Calculated properties

At the r²SCAN+rVV10 level, Gd2GeI2 (space group P-3m1) shows an energy offset ΔE to the next same-spin valence band of 0.00 eV.
At the r²SCAN+rVV10 with HSE06 band edges level, Se vacancy in MoSeS (space group P-3m1) shows a N$_{unpaired}$ (q = 0) of 0.00 and a N$_{unpaired}$ (q = -1) of 1.
At the r²SCAN level, ScNiRhZn (space group F-43m) shows a shear modulus G of 30.1 GPa, a Young's modulus E of 84.8 GPa, a Poisson's ratio of 0.41, a mass density of 8.00 g cm⁻³, a K of 153 GPa and an elastic anisotropy index Aᵁ of 13.
At the r²SCAN+rVV10 level, Fd-3m SrPd2(110) on F-43m GaP(110) shows a d$_{min}$ (film–substrate) of 2.32 Å and an interface dipole Δ of -1.03 eV.
At the HSE06+SOC level, monoclinic PtSnS$_{4}$ (space group P2/m) shows an undoped Seebeck coefficient α at 900 K (scattering rate ∝ DOS) of 130 uV/K.
At the r²SCAN level, trigonal Ba$_{2}$SrAs$_{2}$ (space group P-3m1) (remark: without LO-TO splitting) shows a highest-frequency Γ mode without LO–TO splitting of 144 1/cm.
According to r²SCAN+SOC, holes in hexagonal ErAgGe (space group P-62m) (remark: The undoped crystal's own electrons and holes change the coefficient by 10 μV/K or more up to 10²⁰ per cm³ at 300 K, up to 10²¹ at 600 K and up to 10²¹ at 900 K, and the second set's often at heavier doping and lower temperature too. Those values, of which some even have their sign reversed, hang on the overlap, and on giving electrons and holes the same relaxation time. r2SCAN can close a real gap. In the DFT code and without spin-orbit coupling, HSE06 gives these bands no gap) has a Seebeck coefficient at 600 K and a carrier concentration of 1e+18 cm⁻³ of -15 uV/K, a Seebeck coefficient at 600 K and a carrier concentration of 1e+19 cm⁻³ of -15 uV/K, a Seebeck coefficient at 600 K and a carrier concentration of 1e+20 cm⁻³ of -8 uV/K and a Seebeck coefficient at 600 K and a carrier concentration of 1e+21 cm⁻³ of 47 uV/K.
At the r²SCAN+rVV10 level, tetragonal YAgTe$_{2}$ (space group P-42$_{1}$m) shows a centroid of the Ag-projected phonon DOS of 67 1/cm, a centroid of the Y-projected phonon DOS of 128 1/cm and a centroid of the Te-projected phonon DOS of 103 1/cm.
According to r²SCAN, triclinic CaRuO$_{4}$ (space group P-1) has an abs(C$_{Q}$) for Ru of 110 MHz and a highest Ru NQR frequency of 29.8 MHz.
According to r²SCAN, trigonal Ti$_{3}$Ni$_{4}$Ga$_{2}$ (space group P-3m1) has a distance between the nearest nickel and gallium atoms of 2.44 Å and a distance between the nearest titanium and nickel atoms of 2.47 Å.
At the HSE06+SOC level, tetragonal CdIn$_{2}$GeN$_{4}$ (space group I-42m) shows an intrinsic carrier concentration at 900 K of 3.8e+16 cm^-3.
According to HSE, the (10-1) surface of MnTe2S6 (space group C2/m) (ending in S over Te, from the bulk band edges) has a surface electron affinity of 5.1 eV.
According to r²SCAN+rVV10, monoclinic Sr$_{4}$Te$_{3}$Se (space group P2/c) (for T = 600 K) has a κ$_{L}$ along a in a single 100 nm grain of 2.1 W m⁻¹ K⁻¹, a b-axis lattice thermal conductivity of a single 100 nm grain of 2.0 W m⁻¹ K⁻¹ and a c-axis κ$_{ph}$ within one 100 nm crystallite of 2.1 W m⁻¹ K⁻¹.
At the r²SCAN level, RhRuF6 (space group R-3) (at 600 K) shows an ω at 50% κ$_{ph}$ accumulation (100 nm grains) of 89 1/cm and an ω at 90% κ$_{ph}$ accumulation (100 nm grains) of 189 1/cm.
According to GGA-PBEsol, orthorhombic Ta$_{3}$GeC (space group Cmcm) has a volume per atom of 14 A^3/atom.
At the r²SCAN+rVV10 level, monoclinic Na$_{3}$Cr$_{2}$ZrTe$_{6}$ (space group C2/m) shows a local magnetic moment on Cr of 3.49 μ_B and a local magnetic moment on Zr of 0.16 μ_B.
According to r²SCAN, rhombohedral Tl$_{3}$Nb$_{4}$O$_{12}$ (space group R-3m) has a net magnetic moment μ of 0.0 μ_B/atom.
At the r²SCAN level, triclinic NaGdP$_{2}$S$_{6}$ (space group P-1) shows an abs(C$_{Q}$) for Gd of 223 MHz and a highest Gd NQR frequency of 125 MHz.
According to r²SCAN+rVV10 shifted to the HSE06 gap, C18H12F2O6 (space group P21/c) has a long-wavelength index of refraction of 1.71, a clamped-ion dielectric permittivity ε(∞) of 2.92, a refractive index at a wavelength of 589 nm of 1.74, a Δn (long-wavelength limit) of 0.268, a birefringence value (Δn) at λ = 589 nm of 0.291 and an Abbe number of 30.
At the r²SCAN level, orthorhombic YWN$_{3}$ (space group Pmc2$_{1}$) shows a heat of formation of -1.2 eV/atom.
According to r²SCAN+rVV10, orthorhombic La$_{2}$YTe$_{3}$ (space group Immm) has a Drude plasma frequency of 4.64 eV, an RMS Fermi velocity of 6.30 ×10⁵ m/s, an interconnect figure of merit ρλ of 15.5 ×10⁻¹⁶ Ω m², a lowest plasma frequency ω$_{p}$ of 4.21 eV, a highest plasma frequency ω$_{p}$ in any direction of 5.07 eV and an electrical resistivity times electron mean free path (ρ·λ) for transport along the best axis of 13.3 ×10⁻¹⁶ Ω m².
At the r²SCAN+U level, cubic BaLa$_{3}$Mn$_{4}$O$_{12}$ (space group Im-3m) shows a highest O NQR frequency of 1.37 MHz.
According to r²SCAN, orthorhombic Li$_{2}$PdP$_{2}$O$_{7}$ (space group Imma) has a Fröhlich polaron constant α of conduction electrons of 4.57 and an average energy of the polar longitudinal-optic modes of 85 meV.
At the r²SCAN+D3(BJ) level, Bi2Te3-type In$_{2}$Te$_{3}$ (uniaxially strained by +4.5% along [11-20]) shows a volume per atom of 31 A^3/atom. In the lab, unstrained In2Te3 (F-43m) shows a volume of 35.18 Å³/atom (diffraction).